DFT results

At the r²SCAN level, RuIrAgCu (P3m1) shows a lowest optical phonon at the zone centre (negative if imaginary) of 55.12 cm⁻¹. According to LDA, CdI2-type HfSe2 has a lowest optical phonon at the zone centre (negative if imaginary) of 103.9 cm⁻¹. At the r²SCAN level, TiNbC (P3m1) shows a lowest optical phonon at the zone centre (negative if imaginary) of 169.5 cm⁻¹. At the GGA-PBEsol level, fluorite CaF2 (uniaxially strained by +1% along [001]) shows a lowest optical phonon at the zone centre (negative if imaginary) of 250.2 cm⁻¹, a mean lattice thermal conductivity at 300 K of 8.999 W/(m K), a lattice thermal conductivity across the c axis at 300 K of 8.923 W/(m K), a lattice thermal conductivity along the c axis at 300 K of 9.152 W/(m K) and a mean lattice thermal conductivity at 300 K with a single isotope of each element of 9.041 W/(m K). Experimentally, unstrained CaF2 (Fm-3m) has a thermal conductivity of 9.71 W/(m K) (298 K). Experimentally, unstrained CaF2 (fluorite, Fm-3m) has a thermal conductivity of 9.5 W/(m K) (298 K, natural) and a thermal conductivity of 10 W/(m K) (273 K). According to LDA, SnMoS4 (P-6m2) has a lowest optical phonon at the zone centre (negative if imaginary) of 38.10 cm⁻¹. According to r²SCAN, HfTiN2 (P-6m2) has a lowest optical phonon at the zone centre (negative if imaginary) of 186.0 cm⁻¹, a resistivity from phonons at 300 K (in the basal plane) of 36.10 μΩ cm, a resistivity from phonons at 300 K (along c) of 14.60 μΩ cm, an electron-phonon coupling constant λ of 0.419 and an electrons' mean free path at 300 K of 7.204 nm. According to GGA-PBEsol, D022 VAl3 (I4/mmm) (-0.8% uniaxial strain along [110]) has a lowest optical phonon at the zone centre (negative if imaginary) of 222.0 cm⁻¹. At the GGA-PBEsol level, AlB2P2As (I-4m2) (uniaxially strained by +1.5% along [001]) shows a lowest optical phonon at the zone centre (negative if imaginary) of 144.7 cm⁻¹, a mean lattice thermal conductivity at 300 K of 109.2 W/(m K), a lattice thermal conductivity across the c axis at 300 K of 131.0 W/(m K) and a mean lattice thermal conductivity at 300 K with a single isotope of each element of 111.3 W/(m K). At the r²SCAN level, Zr2RuB (P63/mmc) shows a lowest optical phonon at the zone centre (negative if imaginary) of 66.01 cm⁻¹. According to GGA-PBEsol, cubic Li3Sb (+1.6% (001) biaxial strain) has a lowest optical phonon at the zone centre (negative if imaginary) of 160.8 cm⁻¹. According to EAM (force field), Ta2CuAl (P4/mmm) (remark: doubtful: it relaxed to a cell whose proportions differ from the given one's by over 8%) has a lowest optical phonon at the zone centre (negative if imaginary) of 73.75 cm⁻¹. According to GFN1-xTB (tight binding), CaF2-type CoSi2 (at 5 GPa) has a lowest optical phonon at the zone centre (negative if imaginary) of 336.2 cm⁻¹. According to MACE-MPA-0 (machine-learned potential), half-Heusler HfPtGe (F-43m) has a lowest optical phonon at the zone centre (negative if imaginary) of 155.8 cm⁻¹. At the GGA-PBEsol level, sulvanite-type Cu3VSe4 shows a lowest optical phonon at the zone centre (negative if imaginary) of 73.36 cm⁻¹, a mean lattice thermal conductivity at 300 K of 7.328 W/(m K) and a mean lattice thermal conductivity at 300 K with a single isotope of each element of 7.503 W/(m K). In experiments on it, the thermal conductivity is 7.07 W/(m K) (polycrystal, 99% dense, 323 K, less the electrons' part, laser flash with Dulong-Petit heat capacity). According to GGA-PBEsol, Rb2PdC2 (P-3m1) (using the K2PdC2 cell parameters) has a lowest optical phonon at the zone centre (negative if imaginary) of 44.73 cm⁻¹, a mean electronic relative permittivity of 5.437 and a long-wavelength refractive index (mean over directions) of 2.332. At the GGA-PBEsol level, rock-salt PbSe (Fm-3m) (uniaxially strained by +4.5% along [001]) shows a lowest optical phonon at the zone centre (negative if imaginary) of -50.53 cm⁻¹. According to vdW-DF-cx, half-Heusler HfNiSi has a lowest optical phonon at the zone centre (negative if imaginary) of 244.6 cm⁻¹. At the r²SCAN level, Nb3TaN4 (P-6m2) shows a lowest optical phonon at the zone centre (negative if imaginary) of 110.9 cm⁻¹. According to GGA-PBEsol, ZrWC (P3m1) has a lowest optical phonon at the zone centre (negative if imaginary) of 132.6 cm⁻¹. At the GGA-PBEsol level, Hf2TiC2N (P-3m1) shows a lowest optical phonon at the zone centre (negative if imaginary) of 105.8 cm⁻¹, a resistivity from phonons at 300 K (in the basal plane) of 9.456 μΩ cm, a resistivity from phonons at 300 K (along c) of 16.71 μΩ cm, an electron-phonon coupling constant λ of 0.276 and an electrons' mean free path at 300 K of 14.06 nm. At the GGA-PBEsol level, Ga2AlNAs2 (I-4m2) (+2% biaxial strain in the (001) plane) shows a lowest optical phonon at the zone centre (negative if imaginary) of 73.07 cm⁻¹, a mean lattice thermal conductivity at 300 K of 8.366 W/(m K), a lattice thermal conductivity across the c axis at 300 K of 9.260 W/(m K) and a mean lattice thermal conductivity at 300 K with a single isotope of each element of 8.410 W/(m K). According to PET-OMat-S (machine-learned potential), Li2Zn (P6/mmm) has a lowest optical phonon at the zone centre (negative if imaginary) of 29.83 cm⁻¹. At the PET-OMat-S+D3(BJ) (machine-learned potential) level, berndtite (SnS2) (P-3m1) (+1% (0001) biaxial strain) shows a lowest optical phonon at the zone centre (negative if imaginary) of 197.6 cm⁻¹. At the MEAM (force field) level, B2 PdCu (Pm-3m) (+2.4% biaxial strain in the (001) plane, other dimensions held) shows a lowest optical phonon at the zone centre (negative if imaginary) of 150.9 cm⁻¹.